Computed values

formula & symmetry & system & experimental value & theory & remark & result \\
\hline
Li–O in Al6Ga30N36 & - & - & - & HSE06 level and multiphonon plus radiative capture, with detailed balance & - & DLTS peak temperature 450 K \\
CdCl2-type cadmium dibromide & - & +2.4% biaxial strain in the (0001) plane, other dimensions held & unstrained CdBr2 (R-3m): band gap 4.5 eV & LDA (VWN) & - & calculated band gap 2.29 eV \\
ordered Mg$_{0.5}$Zn$_{0.5}$P & P4/mmm & - & - & DFT-r2SCAN & - & net magnetic moment 0.00 μB/atom \\
Rb$_{2}$SbCl$_{6}$ & P4/mmm & - & - & DFT-r2SCAN & - & net magnetic moment 0.00 μB/atom \\
Cs2BeMn2Te4 & P42/mcm & - & - & r2SCAN+rVV10 & - & density 4.89 g/cm³; energy above competing phases 32 meV/atom; cohesive energy 3.35 eV/atom \\
EuCs$_{2}$F$_{6}$ & I4/mmm & - & - & DFT-r2SCAN & - & shear modulus 4 GPa; Young's modulus 12 GPa \\
PtPdPo$_{2}$ & P-3m1 & - & - & r2SCAN+rVV10 & - & density 12.84 g/cm³; energy above competing phases 42 meV/atom; cohesive energy 4.08 eV/atom; states at Fermi level 0.49 per eV per atom \\
L10 ZnPt & - & - & - & DFT-PBE & - & resistivity times mean free path, ρλ (in the basal plane) 12.56 10⁻¹⁶ Ω m²; resistivity times mean free path, ρλ (along c) 7.748 10⁻¹⁶ Ω m² \\
TiZnAc$_{2}$O$_{6}$ & Fm-3m & - & - & DFT-HSE06 & - & calculated least direct gap 4.92 eV \\
nickel diselenide(010) slab & Pnnm & - & - & r2SCAN+rVV10 & - & surface energy 0.52 J/m2 \\
AlBeLiF$_{6}$ & P1 & - & - & DFT-r2SCAN & - & static dielectric constant 3.9 \\
Al$_{2}$CaC$_{2}$ & P-3m1 & - & - & DFT-PBE & - & hole mass (harmonic mean over directions) 0.475 m_e \\
NaLaTa2O7 & I-4m2 & - & - & DFT-HSE06 & - & calculated least direct gap 4.13 eV; density 6.53 g/cm³; energy above competing phases 45 meV/atom \\
rock-salt CsCl & Fm-3m & - & CsCl (Pm-3m): band gap 8.1 eV & PW91 & - & calculated smallest direct gap 5.122 eV \\
KAg2PS4 & I-42m & - & volume 22.56 Å³/atom (diffraction) & r2SCAN+rVV10 & - & volume 22.1 Å³/atom \\
lithium hexafluorophosphate & R-3 & - & - & HSE06@PBE & - & calculated band gap 10.44 eV \\
PtCoNd$_{2}$O$_{6}$ & P2$_{1}$/c & - & - & r2SCAN+U & 4f moments left out & net magnetic moment 0.00 μB/atom \\
Sm3CuSiS7 & P63 & - & - & r2SCANh & - & formation energy -1.86 eV/atom \\
AlGa$_{2}$NP$_{2}$(11-20) slab & P3m1 & 3.6 Å film & - & DFT-PBEsol & - & surface electron affinity 3.62 eV \\
titanium monoaluminide & P-6m2 & - & - & DFT-PBE & - & density of states within about 0.2 eV of the Fermi level 1.279 states/eV per atom; mean Fermi velocity 2.884 10⁵ m/s; Drude plasma energy (mean over directions) 4.568 eV; Drude plasma energy (in the basal plane) 5.003 eV; Drude plasma energy (along c) 3.539 eV; resistivity times mean free path, ρλ (mean over directions) 7.932 10⁻¹⁶ Ω m² \\
carborundum & P-3m1 & no spin & SiC (phase not stated): formation enthalpy -15 kcal/mol (298 K) & DFT-PBE & - & formation energy -0.03 eV/atom \\
ordered RuGe$_{0.5}$Si$_{0.5}$ & P4/mmm & - & - & DFT-PBE & - & formation energy -0.42 eV/atom \\
barium monoferrite & Pc & - & BaFe2O4 (hexagonal, P63/mmc): density 4.78 g/cm³ (298 K, X-ray) & r2SCAN+U & - & density 4.22 g/cm³; energy above competing phases 78 meV/atom \\
rutile-type osmium(IV) oxide & - & - & - & DFT-PBEsol & - & bulk modulus 315 GPa \\
BaGa12O19 & P63mc & - & - & DFT-r2SCAN & - & volume 10.5 Å³/atom \\
H$_{3}$OCl$_{3}$ & Cm & - & - & r2SCAN+D4 & - & density 1.80 g/cm³; energy above competing phases 31 meV/atom \\
β-plumbic oxide & - & - & volume 13.88 Å³/atom (diffraction) & DFT-r2SCAN & - & volume 14.2 Å³/atom \\
AlPd$_{2}$NaO$_{6}$ & P-31m & - & - & r2SCAN+rVV10 & - & calculated band gap 2.27 eV \\
CoTi$_{3}$B$_{2}$ & Amm2 & - & - & DFT-r2SCAN & - & volume 11.6 Å³/atom \\
Rb5Fe3Cl12 & P1 & - & - & r2SCAN+U+rVV10 & - & net magnetic moment 0.00 μB/atom \\
Ge3N4 & P63/m & at 20 GPa & - & HSE06@PBE & - & calculated smallest direct gap 4.620 eV \\
vacancy-ordered double perovskite cesium hexabromostannate(IV) & - & - & - & r2SCAN+rVV10 with independent particles and r2SCAN+rVV10's gap & - & electronic permittivity by independent particles 3.82; spread of the onset of absorption between polarisations 0.00 eV \\